Simulation summary

Cd$_{2}$WVN$_{4}$ (P-6m2, hexagonal)
functional: PET-OMat-S (machine-learned potential)
volume per atom: 11.2 Å^3/atom

HfPdNiGa (F-43m, cubic)
functional: GGA-PBEsol
volume per atom: 14.8 Å^3/atom

Na$_{3}$BiS$_{4}$ (I-42m, tetragonal)
functional: HSE
volume per atom: 29.9 Å^3/atom

ScTi$_{5}$Ru$_{2}$Al$_{4}$ (I4mm, tetragonal)
functional: SevenNet-0 (machine-learned potential)
volume per atom: 16.2 Å^3/atom

PtGe$_{2}$SSe$_{2}$ (P3m1, trigonal)
functional: optB88-vdW
volume per atom: 21.1 Å^3/atom

NaSr$_{2}$LaS$_{4}$ (P2/m, monoclinic)
functional: GGA-PBEsol
volume per atom: 25.6 Å^3/atom

TaWCo$_{6}$ (Pmm2, orthorhombic), -2% biaxial strain parallel to (001)
functional: GGA-PBEsol
volume per atom: 11.2 Å^3/atom

KLaO$_{2}$ (R-3m, rhombohedral)
functional: HSEsol
volume per atom: 18.1 Å^3/atom
lab value: volume = 18.49 Å³/atom (diffraction)

CH$_{6}$BF$_{4}$N$_{3}$ (R3m, rhombohedral), at 6 GPa
functional: HSE06+D3
volume per atom: 7.4 Å^3/atom
lab value: CH6BF4N3 (R3m) at ambient pressure: volume = 9.73 Å³/atom (diffraction)

Hf2ZrN2 (P-3c1)
functional: r²SCAN
volume per atom: 14.0 Å^3/atom

In$_{2}$AlSe$_{4}$ (P-42c, tetragonal)
functional: GGA-PBEsol
volume per atom: 27.7 Å^3/atom

La$_{3}$Zn$_{2}$ (P4/mbm, tetragonal)
functional: r²SCAN
volume per atom: 29.2 Å^3/atom

chalcopyrite zinc silicon phosphide
functional: r2SCAN0
volume per atom: 18.9 Å^3/atom

Rb$_{8}$SiGeO$_{8}$ (P1, triclinic)
functional: r²SCAN
volume per atom: 20.6 Å^3/atom

Cs2CaCdAs2 (P-4m2)
functional: r2SCAN+rVV10
volume per atom: 32.9 Å^3/atom

Al8SiCN4S2 (Amm2), -4.5% uniaxial strain along [100]
functional: GGA-PBEsol
volume per atom: 13.6 Å^3/atom

Ni2Al (Pnma)
functional: PET-OMat-S (machine-learned potential)
volume per atom: 11.5 Å^3/atom

Sr6P3O2 (I4/mmm)
functional: r2SCAN+rVV10
volume per atom: 25.7 Å^3/atom

C40 titanium disilicide (P6$_{2}$22, hexagonal), at 4.5 GPa
functional: DFT-LDA
volume per atom: 13.2 Å^3/atom
lab value: TiSi2 (Fddd) at ambient pressure: volume = 14.14 Å³/atom (diffraction)

Ag$_{2}$Zn$_{0.25}$Fe$_{0.75}$SiS$_{4}$ (Pc, monoclinic), configurationally random alloy
functional: r²SCAN
volume per atom: 20.8 Å^3/atom

Nb$_{2}$WMo (Cmm2, orthorhombic)
functional: SCAN
volume per atom: 16.6 Å^3/atom

HgZn$_{6}$Te$_{7}$ (I-4m2, tetragonal)
functional: Stillinger-Weber (force field)
volume per atom: 29.1 Å^3/atom

copper gallium selenide (CuGaSe$_{2}$) (I-42m, tetragonal)
functional: r²SCAN
volume per atom: 23.9 Å^3/atom
lab value: CuGaSe2 (I-42d): volume = 21.76 Å³/atom (293 K, diffraction)

HfZrSbAs (P-3m1, trigonal)
functional: GGA-PBEsol
volume per atom: 21.4 Å^3/atom

Pd$_{7}$Cu$_{2}$Zn$_{2}$ (C2/m, monoclinic)
functional: r²SCAN
volume per atom: 14.2 Å^3/atom

MgB2GeO6 (R-3)
functional: GGA-PBEsol
volume per atom: 8.7 Å^3/atom

Cu5NiCo2 (I4/mmm)
functional: GGA-PBEsol
volume per atom: 11.0 Å^3/atom

Ba7Sb3N2 (I4/mmm)
functional: PET-OMat-S (machine-learned potential)
volume per atom: 36.3 Å^3/atom

MgCu$_{2}$Se$_{2}$ (P-3m1, trigonal)
functional: GGA-PBEsol
volume per atom: 17.4 Å^3/atom

HoCl₂F (Immm)
functional: r2SCAN+rVV10
volume per atom: 24.0 Å^3/atom

Zr$_{3}$ON (R-3, rhombohedral)
functional: r²SCAN
volume per atom: 14.4 Å^3/atom

SbNiF$_{6}$ (R-3, rhombohedral), at 6 GPa
functional: r²SCAN
volume per atom: 11.8 Å^3/atom